Computed values

| Compound | Space group | System | measured | Method | Remark | Result |
|---|---|---|---|---|---|---|
| KMo2O6F | C2/c | - | - | r2SCAN meta-GGA | - | E_hull 19 meV/atom; atomization energy per atom 5.27 eV/atom; ρ 4.18 g/cm³ |
| La2Ti2O7 | C2/m | - | La2Ti2O7 (monoclinic layered perovskite, P21): density = 5.78 g/cm³ (theoretical density from unit cell) | r2SCAN meta-GGA | - | E_hull 88 meV/atom; atomization energy per atom 6.93 eV/atom; ρ 4.44 g/cm³ |
| Sc6Ir5In | Immm, No. 71 | - | - | r2SCAN meta-GGA | - | mean Bader atomic volume of scandium 9.9 Å^3; mean Bader atomic volume of iridium 25.5 Å^3; mean Bader atomic volume of indium 21.6 Å^3 |
| Si3As4 | P-43m, No. 215 | positive charge carriers (holes) | - | HSE06+SOC | - | peak relaxation-time-normalized power factor at 300 K 38 ×10¹⁰ W/(m K² s); peak relaxation-time-normalized power factor at 600 K 88 ×10¹⁰ W/(m K² s); peak relaxation-time-normalized power factor at 900 K 150 ×10¹⁰ W/(m K² s) |
| PdSiS3 | C2/m | - | - | r2SCAN+rVV10 | - | elastic constant C44 19.7 GPa; elastic constant C55 4.5 GPa; elastic constant C66 5.6 GPa; elastic constant C15 -1.3 GPa; elastic constant C25 -0.5 GPa; elastic constant C35 0.9 GPa |
| LiBaPuSe3 | Cmcm, No. 63 | - | - | r2SCAN+rVV10 shifted to the HSE06 gap | - | long-wavelength refractive index 2.34; optical permittivity ε_opt 5.50; index of refraction at 589 nm 2.50; static electronic birefringence 0.116; Δn at 589 nm 0.178; direct absorption onset at α = 1 μm⁻¹ 2.31 eV |
| HfPtSi | F-43m, No. 216 | -1% uniaxial strain along [001] | unstrained HfPtSi (Pnma): volume = 15.91 Å³/atom (diffraction) | DFT-LDA | - | atomic volume 18 Å³/atom |
| Tl2MnPa2S6 | C2/m, No. 12 | - | - | r2SCAN+rVV10 | - | density-of-states mass of conduction electrons 3.6 m₀; effective density of states for electrons at T = 300 K 1.7e+20 cm⁻³; energy offset of the next same-spin conduction band 0.00 eV; energy distance to the bottom of the conduction band of opposite spin 0.24 eV; hole effective mass 7.8 m₀; mh* (DOS) 4.9 m₀ |
| Rh(001) on top of Ga2O3(010) (β-gallia type) | - | - | - | r2SCAN+rVV10 | this method failed a lab check: a work of adhesion's change between two substrates | work of separation W_sep 2.51 J/m²; work of adhesion (limited to the metal's work of cohesion) 2.51 J/m²; contact angle θ 101 ° |
| ordered W0.5Mo0.5Se2 | P-6m2, No. 187 | - | - | HSE06+SOC | - | Seebeck coefficient S of the undoped material at 900 K -91 μV/K |
| IrCr2SbO8 | Cmmm, No. 65 | - | - | MGGAC | doubtful | net magnetization 0.3 μB per atom |
| FeIr4Zn | - | (110) film, about 8 Å thick, with Os for the outermost Fe | - | DFT (PBEsol) | - | N(E) within ~0.2 eV of EF 1.085 states/eV per atom; spin polarisation of the electronic states near the Fermi level -4.96 %; maximum local spin moment 1.875 μB |